First-principles data

| Crystal | Symmetry | Case | Method | Remark | Result | measured |
|---|---|---|---|---|---|---|
| SrFeAl₁₁ | C2/m | - | r2SCAN | - | 4d-projected local density of states at the Fermi level per eV per strontium atom 0.34; 3d-projected local density of states at the Fermi level per eV per iron atom 0.93; 3p-projected local density of states at the Fermi level per eV per aluminum atom 0.22 | - |
| YAg2F6 | C2/m | - | r2SCAN | elastically unstable | C44 13.3 GPa; C55 34.6 GPa; C66 -1.6 GPa; C15 7.1 GPa; C25 9.7 GPa; C35 2.0 GPa | - |
| Pd₂Ge contact on GaN(101̄0) | - | - | r²SCAN with HSE06 band edges | this method failed its lab check | n-type Schottky barrier height 1.25 eV; p-type Schottky barrier height 1.91 eV | - |
| Ce₂PdIn₈ | P4/mmm | - | PBEsol | - | a 4.653 angstrom; c lattice constant 12.02 angstrom; D_calc 8.326 g/cm^3; average distance from each atom to its closest neighbor 3.021 angstrom; minimum first-shell coordination distance d_min of Ce 3.210 angstrom; longest center-to-vertex distance in the Ce coordination polyhedron 3.714 angstrom | a = 4.695, c = 12.2 Å (tetragonal Ho2CoGa8-type, X-ray powder diffraction) |
| RbTlCeCl₆ | P3̄1c | - | r²SCAN+rVV10 shifted to the HSE06 gap | - | refractive index in the long-wavelength limit 1.83; high-frequency dielectric constant 3.35; refractive index at 589 nm 1.94; birefringence Δn at long wavelengths 0.050; birefringence at a wavelength of 589 nm 0.059; absorption threshold for vertical transitions at α = 1 μm⁻¹ 2.63 eV | - |
| alpha-V₂O₅ | - | substitutional As on the O site (As_{O}) (1-fold site), 1 of 20 replaced | PBEsol | - | substitutional energy 2.8 eV | - |
| Ac(OH)₂I | P2₁/m | - | HSE06 | - | calculated bandgap 4.8 eV | - |
| MgGeF6 | P312 | - | r2SCAN | - | r2SCAN band gap without spin-orbit coupling 7.03 eV | - |
| Sc₂RuZn₂ | I4/mmm | (101) face, 6.3 Å thick film | PBEsol | - | work function φ 3.3 eV | - |
| VOBr₂ | Immm | - | r²SCAN+U+rVV10 | - | mean atoms-in-molecules (AIM) basin volume for V 8.5 Å3; mean atoms-in-molecules (AIM) basin volume for O 13.5 Å3; mean atoms-in-molecules (AIM) basin volume for Br 30.7 Å3 | - |
| NbCoTe₂ | P3m1 | 2D sheet, 2-layer-thick film | HSE06+D3(BJ) | - | calculated minimum direct band gap 0.209 eV | - |
| Rb₄IO₅ | I4 | - | HSE06 | - | calculated min. direct gap 1.88 eV; calculated SOC-corrected band gap 1.73 eV | - |
| ZnGaAl2 | R-3m | (0001) surface | r²SCAN+rVV10 | - | work function φ 4.2 eV | - |
| K2PdSe2 | Immm | - | r²SCAN+rVV10 | - | specific heat at constant volume at 298 K 0.351 J/(g K) | - |
| SrPt₂Al | R3̄m | - | r2SCAN | metallic, and in good metals electrons carry most of the heat | B/G ratio 2.17; vl 4.20 km/s; vt 2.24 km/s; average sound velocity 2.50 km/s; Debye temperature 279 K; minimum lattice thermal conductivity 0.68 W m⁻¹ K⁻¹ | - |
| Cs2NaAlSb2 | Ibam | - | r²SCAN+rVV10 | - | mean atoms-in-molecules (AIM) basin volume for Cs 42.2 Å3; mean atoms-in-molecules (AIM) basin volume for Na 10.6 Å3; mean atoms-in-molecules (AIM) basin volume for Al 11.5 Å3; mean atoms-in-molecules (AIM) basin volume for Sb 55.7 Å3 | - |
| BiInO3 | Pna21 | electrons | HSE06 with spin–orbit coupling | - | Seebeck coefficient (1e+18 cm⁻³ doping, 300 K) -647 μV/K; Seebeck coefficient (1e+19 cm⁻³ doping, 300 K) -450 μV/K; Seebeck coefficient (1e+20 cm⁻³ doping, 300 K) -259 μV/K; Seebeck coefficient (1e+21 cm⁻³ doping, 300 K) -98 μV/K | - |
| KRaYB₆O₁₂ | R3 | - | r2SCAN | - | ΔE_hull 9 meV per atom; cohesive energy Ec 6.56 eV per atom; D_calc 3.78 g/cm^3; formation energy E_f calculated with spin–orbit coupling (SOC) -2.861 eV per atom | - |
| Fe₂B₇ | Pbam | - | PBEsol+DMFT at 600 K with a fixed double counting | - | relative DMFT spectral weight of the magnetic ions at the poorer gap edge (taken as 0 for no gap or a gap set by a wide band) 0.00 % | - |
| ScV₂ | P6/mmm | (0001)-plane biaxial strain: +2% | PBEsol+DMFT | - | largest persistent d-electron local moment in the paramagnet 0.385 μ_B; largest unscreened (instantaneous) d-shell local moment 2.015 μ_B; quasiparticle mass enhancement 1.373 | - |
| BaAg₂InGa | Imm2 | - | r2SCAN | - | mean atoms-in-molecules (AIM) basin volume for Ba 27.6 Å3; mean atoms-in-molecules (AIM) basin volume for Ag 25.0 Å3; mean atoms-in-molecules (AIM) basin volume for In 25.7 Å3; mean atoms-in-molecules (AIM) basin volume for Ga 22.5 Å3 | - |
| In4GeO8 | C2/m | - | MACE-MPA-0 (machine-learned potential) | - | lowest ω_opt(Γ) (< 0 if imaginary) -49.70 cm^-1 | - |
| HfMo₂Al₄ | I4/mmm | - | r2SCAN | - | mean energy for a set of vacant lattice sites 2.06 eV | - |
| Mg3HfNi8 | R3m | - | r2SCAN | - | ΔHf -0.3 eV per atom | - |
| PdGa(110)/CuInTe₂(110) | - | - | r²SCAN+rVV10 | - | shortest interatomic distance across the interface 2.41 angstrom; dipole-induced potential shift at the interface 0.09 eV | - |
| Fm-3m CaO(100) on Ia-3 Sc2O3(100) | - | - | r²SCAN+rVV10 | - | separation work 1.36 J/m2; shortest interatomic distance across the interface 1.98 angstrom; dipole-induced potential shift at the interface -0.12 eV | - |
| Dy2O3 | Ia-3 | interstitial Li, in the growth that favours it most | r²SCAN with HSE06 band edges | further charges may be stable | formation energy at the VBM for charge state +1 -3.67 eV; formation energy at the VBM for charge state -1 6.74 eV | - |
| BaCaGe | P4/nmm | - | r2SCAN | - | mh* (ab plane) 0.78 m0; hole mass parallel to the c-axis 2.1 m0 | - |
| CaZrNbIr₂ | I4̄m2 | - | r2SCAN | - | imaginary part of the interband dielectric function at 3 eV 12; imaginary part of the interband dielectric function at 5 eV 14 | - |
| CsPu(PO₄)₂ | P3̄ | - | r²SCAN+U | - | VBM offset between the two spin channels 0.21 eV; opposite-spin conduction band edge above the CBM 0.56 eV | - |
| ZnSiO₃ | Pnma | - | PBE0 | - | high-frequency dielectric constant 3.65; min ω_opt(Γ) 143 cm^-1; wavenumber of the highest vibrational mode at the Brillouin zone center with TO–LO splitting 912 cm^-1; average frequency of the IR-active modes 215 cm^-1 | - |
| Ru₅Al₄Ge | P4/mmm | (001) face, half a plane of Ge termination above Ru | r2SCAN | - | out-of-plane displacement of outer germanium atoms (positive away from the slab centre) -0.29 angstrom | - |